Computed values

| crystal | symmetry | method | remark | result | measured |
|---|---|---|---|---|---|
| Ti5VZn2 | I4/mmm | r²SCAN | - | log moment slope with log volume 1.62 | - |
| Cr3Te4 | C2/m | r²SCAN+rVV10 | - | log moment slope with log volume 0.44; hydrostatic bulk modulus 56.4 GPa | bulk modulus 43 GPa (powder, synchrotron XRD in diamond anvil cell to 30 GPa) |
| MnBe2 | P63/mmc | r²SCAN | - | log moment slope with log volume 1.29; hydrostatic bulk modulus 103 GPa | - |
| La2Co3CuGe4 | P-4m2 | r²SCAN | - | log moment slope with log volume 0.72; hydrostatic bulk modulus 110 GPa | - |
| Y2CoZn2 | C2/m | r²SCAN | - | log moment slope with log volume 1.59; hydrostatic bulk modulus 68.8 GPa | - |
| Au2MnAl | Fm-3m | r²SCAN | - | log moment slope with log volume 0.40; hydrostatic bulk modulus 133 GPa | - |
| La8FeAg2 | C2/m | r²SCAN | - | log moment slope with log volume 2.18 | - |
| Ni3InTe2 | I4/mmm | r²SCAN | - | log moment slope with log volume 1.89; hydrostatic bulk modulus 81.0 GPa | - |
| TiCu3Zn4 | P4/mmm | r²SCAN | - | log moment slope with log volume 1.94; hydrostatic bulk modulus 123 GPa | - |
| HfTi2Zn3 | P4/mmm | r²SCAN | - | log moment slope with log volume 15.0; hydrostatic bulk modulus 119 GPa | - |
| Zr3TaZn8 | R3m | r²SCAN | - | log moment slope with log volume 0.70; hydrostatic bulk modulus 125 GPa | - |
| LaFe3Al2 | P6/mmm | r²SCAN | - | log moment slope with log volume 0.85; hydrostatic bulk modulus 93.1 GPa | - |
| EuMnOSe | Cmc21 | r²SCAN | - | log moment slope with log volume 0.12; hydrostatic bulk modulus 61.5 GPa | - |
| Nb2MnFe3 | P63/mmc | r²SCAN | - | log moment slope with log volume 1.46; hydrostatic bulk modulus 163 GPa | - |
| NdCoSi | P4/nmm | r²SCAN | 4f moments left out | log moment slope with log volume 0.46; hydrostatic bulk modulus 63.2 GPa | - |
| Hf2V3Mn | R-3m | r²SCAN | - | log moment slope with log volume 2.82 | - |